Calculated properties

We ran r²SCAN+U on Cu6SnO8 (space group Fm-3m) and found that its calculated band gap is 1.20 eV.
We ran r²SCAN on KC3O4N3 (space group C2/m) and found that its calculated band gap is 1.11 eV.
When CeAgI6 (space group P-1) is calculated with r²SCAN+rVV10, the calculated band gap is 0.00 eV.
When GeAs2Te4 (space group R-3m) is calculated with HSE06+D3, the calculated band gap is 0.25 eV.
We ran DFT-LDA on BaCa3Pd (space group Pm-3m) and found that its calculated band gap is 0.00 eV.
When Mg4SnTe4Se (space group Cm) is calculated with GGA-PBEsol, the calculated band gap is 1.31 eV.
When the (110) surface of rutile MoO2 (space group P42/mnm) (9.8 Å film) is calculated with GGA-PBEsol, the calculated band gap is 0.00 eV.
We ran r²SCAN on Y2AgIn3 (space group P3m1) and found that its calculated band gap is 0.00 eV.
We ran HSE06, corrected for spin-orbit coupling on Sr2YTaO6 (space group P21/c) and found that its calculated band gap is 5.48 eV. When Sr2YTaO6 (P21/c) is measured, the band gap is 4.7 eV (powder, diffuse reflectance).
When YPt2Al3 (space group P6/mmm) is calculated with r²SCAN+SOC, the calculated band gap is 0.00 eV.
We ran HSE on rubidium aluminum molybdate (RbAlMo2O8) (space group P-3m1) and found that its calculated band gap is 5.43 eV.
We ran GW (G0W0 from r²SCAN) on skutterudite IrP3 (space group Im-3) and found that its calculated band gap is 0.72 eV.